| Crystal | Symmetry | System | experiment | Theory | Remark | net spin moment [μB/atom] |
|---|---|---|---|---|---|---|
| Ta4WSe10 | Cm | - | - | r²SCAN+rVV10 | - | 0.1 |
| Ti10Ta5C12 | R3 | - | - | r2SCAN meta-GGA | - | 0.0 |
| Ba6La2Co4O15 | Cc | - | - | r²SCAN+U | - | 0.3 |
| BaGdFe2O5 | Pmma | - | - | r²SCAN+U | - | 0.0 |
| NaLiTiCrSe4 | P2 | superlattice with a 2 + 2 repeat | - | LAK | - | 0.5 |
| Pd5As3 | Pnma | - | - | r²SCAN+rVV10 | - | 0.0 |
| NiSnO3 | R-3 | -2.25% uniaxial strain along [11-20] | - | HSE06 hybrid DFT | - | 0.4 |
| Pt2RhCo4Ni | P4/mmm | - | - | rVV10 | - | 1.2 |
| Co2FeAl | Fm-3m | -1% biaxial strain in the (001) plane | unstrained Co2FeAl (L2_1 Heusler, partly disordered, Fm-3m): saturation moment per atom 1.323 μB (SQUID magnetometry) | r²SCAN+rVV10 | - | 1.3 |
| TlBe31PTe31 | Cm | - | - | r2SCAN meta-GGA | - | 0.0 |
| Ti2Co | I4/mmm | +2.4% uniaxial deformation along [110], cell otherwise fixed | - | DFT (PBEsol) | doubtful | 0.1 |
| RbCrN2 | Fd-3m | - | - | r2SCAN meta-GGA | - | 0.2 |
| V3Cr3B8 | Pmm2 | - | - | r2SCAN meta-GGA | - | 0.0 |
| CrTiF6 | I4/mmm | - | - | r²SCAN+U | - | 0.0 |
| ZrNi12In3 | P4/mmm | - | - | r2SCAN meta-GGA | - | 0.1 |
| RbNi2P2 | I4/mmm | - | - | r2SCAN meta-GGA | - | 0.0 |